crystal  space group  system  theory  remark  result  measured
CaPdSn  P4/nmm  on the lattice of CaNiSn  HISS  -  density of states within about 0.2 eV of the Fermi level 0.444 states/eV per atom  -
C14H14ClN3O  P-1  -  r2SCAN+rVV10  -  quadrupole coupling size (Cl) 68.8 MHz; highest NQR line (Cl) 34.4 MHz  -
CoCdCaF6  P-31c  -  HSE  -  theoretical band gap 4.4 eV  -
Ag4Sc3  I4/mmm  -  r²SCAN  -  energy of formation -0.2 eV per atom  -
ordered Mg0.125Zn0.875Se  F-43m  Zr at the Mg position  DD-RSH-CAM  further charges may be stable  emission width at 300 K (hole capture at charge +1) 0.30 eV  -
Ga2Rh4ScY  P4/mmm  -  r²SCAN  -  elastic constant (C11) 257 GPa; elastic constant (C12) 119 GPa; elastic constant (C13) 122 GPa; elastic constant (C33) 248 GPa; elastic constant (C44) 69.3 GPa; elastic constant (C66) 78.7 GPa  -
AlIn3As2Sb2  Amm2  Ge at the In position (site 2 of 2), 1 of 12 replaced  MS0  doubtful: it includes the strain energy of another functional's geometry  substitution energy 1.0 eV  -
Ir2BaAs2  I4/mmm  -  HISS+SOC  -  theoretical band gap 0.0 eV  -
chalcopyrite SnBeAs2  -  Be vacancy  r2SCAN with HSE06 band edges  -  transition level above valence band (+2/+1) 0.02 eV; transition level below conduction band (+2/+1) 1.31 eV; transition level above valence band (+1/0) 0.09 eV; transition level below conduction band (+1/0) 1.25 eV; transition level above valence band (0/-1) 0.32 eV; transition level below conduction band (0/-1) 1.02 eV  -
AlInPAs  P3m1  under +1.5% shear between [1-100] and [0001]  PBEsol+D3(BJ)  -  theoretical band gap 0.8 eV  -
ZrCuCsTeSe2  Cmcm  -  r2SCAN+rVV10  -  states at Fermi level with spin-orbit coupling 0.03 per eV per atom  -
VRb2Cl5F  I4mm  -  r2SCAN+U+rVV10  -  field gradient Vzz (Rb) 1.60 ×10²¹ V/m²; field gradient's asymmetry (Rb) 0.68; quadrupole coupling size (Rb) 5.15 MHz; highest NQR line (Rb) 2.77 MHz; field gradient Vzz (V) 4.21 ×10²¹ V/m²; field gradient's asymmetry (V) 0.00  -
cadmium gallate  P-42m  -  HSEsol  -  theoretical smallest direct gap 3.023 eV  CdGa2O4 (Fd-3m): band gap 3.5 eV (powder, diffuse reflectance)
AgSr3AsO6  R-3c  (11-23)-oriented surface  r²SCAN  may be polar  surface energy 1.1 J/m²  -
Cr2TeO6  P42/mnm  -  r2SCAN+U  -  hole mass (in the ab plane) 3.8 m_e; hole mass (along c) 21 m_e  -
PtCo3  I4/mmm  -  PBEsol+SOC  -  theoretical band gap 0.0 eV  -
HgCd2O2Cl2  C2/m  -  r²SCAN  -  field gradient Vzz (Cd) 4.71 ×10²¹ V/m²; field gradient's asymmetry (Cd) 0.32; field gradient Vzz (O) 10.5 ×10²¹ V/m²; field gradient's asymmetry (O) 0.20; quadrupole coupling size (O) 6.51 MHz; highest NQR line (O) 1.94 MHz  -
GdLiSi2N4  I-4  -  r2SCAN+U, at the ground state's structure  -  estimated depth of Ce³⁺'s 5d level below the conduction band 0.73 eV  -
YbCaC2Br  P-1  -  r²SCAN  -  electrons per atom (filled shells, Yb 5d) 1.6; electrons per atom (filled shells, Yb 4f) 13.7; band centre from the Fermi level (filled shells, Yb 4f) -0.61 eV; electrons per atom (filled shells, C 2p) 3.2; band centre from the Fermi level (filled shells, C 2p) -4.94 eV; electrons per atom (filled shells, Br 4p) 5.5  -
Al(TeO3)F  P21/c  at 600 K  r²SCAN  -  frequency below which heat is carried in 100 nm grains (50%) 81 cm-1; frequency below which heat is carried in 100 nm grains (90%) 308 cm-1  -
Mn3GeC  Pm-3m  -  r²SCAN  -  energy of formation -0.1 eV per atom  -
Ia-3 In2O3(100) on P3121 GeO2(10-11)  -  -  r2SCAN+rVV10  -  shortest distance across 1.70 Å  -
Sn2Zn3Sr  C2/m  -  r²SCAN  -  resistivity times mean free path along worst axis 59.6 ×10⁻¹⁶ Ω m²  -
TaFeTe2  P21/c  -  r2SCAN+rVV10  -  elastic constant (C44) 38.9 GPa; elastic constant (C55) 32.6 GPa; elastic constant (C66) 9.9 GPa; elastic constant (C15) -10.5 GPa; elastic constant (C25) -5.7 GPa; elastic constant (C35) -32.8 GPa  -
Mg3ZnS3Se  R3m  -  r²SCAN  without LO-TO splitting  top optical phonon 397 cm⁻¹  -
SnAg3Y3S8  R-3m  -  HSE06+SOC  -  undoped Seebeck coefficient with scattering by density of states (600 K) -730 μV/K; undoped Seebeck coefficient with scattering by density of states (900 K) -490 μV/K  -
Bi3Sr4  I-43d  -  r²SCAN  -  electron phonon coupling lambda 0.46; three lowest branches share of lambda 23 %; superconducting temperature 0.31 K; superconducting temperature anisotropic 0.31 K; superconducting temperature by McMillan's formula 0.36 K; superconducting temperature by Allen and Dynes formula 0.37 K  -
C12H14O2S  P21  -  r2SCAN+rVV10  -  hole mass (at 2° from a) 4.5 m_e; hole mass (along b) 11 m_e  -
Al5NiCo  Cm  -  MACE-MPA-0 (machine-learned potential)  -  shear modulus (Hill average) 30.94 GPa; Young's modulus (Hill average) 85.10 GPa; Poisson's ratio (Hill average) 0.375; longitudinal speed of sound in a polycrystal 5.982 km/s; transverse speed of sound in a polycrystal 2.672 km/s; elastic Debye temperature 373.9 K  -
NiSe4  P21/c  -  r2SCAN+rVV10  -  net moment 0.1 μB per atom  -
SnZnCSe  I212121  -  r²SCAN  -  energy of formation 0.2 eV per atom  -
α-CoV2O6  C2/m  (20-1) surface, ending in O over V  r2SCAN+U  -  outer atoms move out from slab middle (O) -0.01 Å  -